With r2SCAN meta-GGA, we obtain for HfNi11P (#12) a ρ × λ (worst axis) of 18.8 ×10⁻¹⁶ Ω m² and a degree of transport spin polarisation of 38 %.
Calculations on AsCaP3Pd2 (#44) with PET-OMat-S (machine-learned potential) yield a min. optical phonon freq. at Γ (imag. as negative) of -40.88 cm^-1.
With HSE06 hybrid DFT, we obtain for Be on the B site neighboring a B-on-N antisite defect in h-BN (remark: B_N–Be_B(+3) may not be converged) a net spin magnetic moment ms at defect charge +3 of 0 Bohr magnetons.
With r2SCAN meta-GGA, we obtain for K2PbIn2O6 (C2/m) a formation energy of -1.63 eV atom⁻¹.
With r2SCAN meta-GGA, we obtain for AgSc3 (#71) a hyperbolic window width of 0.00 eV and an average imaginary part of the interband relative permittivity (800–2500 nm) of 35.
Calculations on AuCl3Na4 (#221) with PBEsol0 yield a computed minimum vertical band gap of 4.827 eV.
Calculations on CoCrMnO4 (#91) (evaluated at temperature T = 300 K) with r²SCAN+U yield a phonon thermal conductivity along the a axis of 33 W/m-K, a LTC along the b-axis of 33 W/m-K and a LTC along the c-axis of 32 W/m-K.
With r2SCAN meta-GGA, we obtain for Rh2Zr (#62) a ⟨V_Bader⟩(Zr) of 12.2 Å^3 and a ⟨V_Bader⟩(Rh) of 18.0 Å^3.
Calculations on Al4Pt4TaV3 (#215) with PET-OMat-S (machine-learned potential) yield a formation energy of -0.58 eV atom⁻¹.
Calculations on Be2F8K3Na (#164) with r2SCAN meta-GGA (remark: has imaginary modes; without LO-TO splitting) yield an ω_max(Γ) of 940 cm^-1.
Calculations on ordered W0.25Mo0.75 (#10) with r2SCAN meta-GGA (remark: metallic, and in good metals electrons carry most of the heat) yield an electronic thermal conductivity from the Wiedemann–Franz law at room temperature of 130 W/m-K, a B/G of 2.11, a longitudinal speed of sound of 6.11 km s⁻¹, a sound velocity vT (shear mode) of 3.29 km s⁻¹, a Debye velocity of 3.67 km s⁻¹, a characteristic Debye temperature Θ of 437 K and a κph,min of 1.1 W/m-K.
With r2SCAN meta-GGA, we obtain for GaK5Sn2 (#11) a me* of 0.27 m₀.
Calculations on the tetragonal MgF2(101)/γ-Ca2GeO4(100) interface with r²SCAN+rVV10 yield a work of separation (WoS) of 0.575 J/m2, a closest atomic contact across the interface of 2.07 Å and a dipole-induced potential shift at the interface of 2.22 eV.
With r2SCAN meta-GGA, we obtain for MgIrGa (I4mm) (-1% biaxial strain in the (001) plane) a cell length a of 3.132 Å, a lattice parameter c of 9.192 Å, a theoretical density of 10.54 g cm⁻³, a mean nearest-neighbour (NN) spacing of 2.620 Å, a shortest Ga–neighbor distance in the first coordination shell of 2.566 Å and a strain component in the direction normal to (001) of 1.316 %.
With r2SCAN meta-GGA, we obtain for PdTi5Zn6 (#71) a g(EF) of 0.52 per eV per atom.
With HSE06 hybrid DFT, we obtain for N2SZr2 (#194) a computed minimum direct energy gap of 2.63 eV and a computed band gap with SOC of 1.43 eV. In the lab, N2SZr2 (P63/mmc) shows an optical gap of 2.9 eV (film, nanostructure, 99 nm, ellipsometry).
Calculations on O16SrV4Y3 (#115) with HSE06 hybrid DFT yield a maximum magnitude of the atomic-sphere moment μ(O) of 0.19 Bohr magnetons and a maximum magnitude of the atomic-sphere moment μ(V) of 0.12 Bohr magnetons.
With DFT (PBEsol), we obtain for Cd2K2SSeTe (#8) ((001)-plane biaxial strain: -1.5%) a strain energy of 1.709 meV/atom and a mean biaxial stress (tension positive) of -0.514 GPa.
Calculations on Zr on Y's site in Y3GaS6 (Cmc21) (site 4a at 0 0.1 0) with r²SCAN with HSE06 band edges yield a (+/0) charge transition level above the VBM of 2.44 eV, a (+/0) charge transition level below the CBM of 0.66 eV, a (0/−) charge transition level above the VBM of 2.63 eV and a (0/−) charge transition level below the CBM of 0.47 eV.
With r2SCAN meta-GGA, we obtain for MoO8P2 (#14) a r2SCAN gap without SOC of 2.11 eV.
With r²SCAN+rVV10, we obtain for Cs4IO5 (#79) an effective DOS Nv (T = 300 K) of 6.5e+20 cm^-3, an energy offset ΔE to the next same-spin valence band of 0.95 eV and a separation of the valence-band edges of the two spin channels of 0.89 eV.
Calculations on CaCuPdY (#38) with r2SCAN meta-GGA yield an interband contribution to ε2 at 0.5 eV of 48, an interband contribution to ε2 at 0.75 eV of 52, an interband contribution to ε2 at 1 eV of 35, an interband contribution to ε2 at 1.25 eV of 26, an interband contribution to ε2 at 1.5 eV of 18 and an interband contribution to ε2 at 2 eV of 12.
Calculations on Au4Zr3 (#139) with r2SCAN meta-GGA yield a 11 component of the elastic stiffness tensor in Voigt notation of 188 GPa, a 12 component of the elastic stiffness tensor in Voigt notation of 136 GPa, a 13 component of the elastic stiffness tensor in Voigt notation of 110 GPa, a 33 component of the elastic stiffness tensor in Voigt notation of 241 GPa, a 44 component of the elastic stiffness tensor in Voigt notation of 70.1 GPa and a 66 component of the elastic stiffness tensor in Voigt notation of 95.0 GPa.
With r²SCAN with HSE06 band edges, we obtain for La on the Sr site in N6Sr5Ti2 (#15) (on the 8f position with (x, y, z) = (0.16, 0.38, 0.72)) (remark: further charges may be stable) a (+/0) charge transition level above the VBM of 2.23 eV and a (+/0) charge transition level below the CBM of 0.36 eV.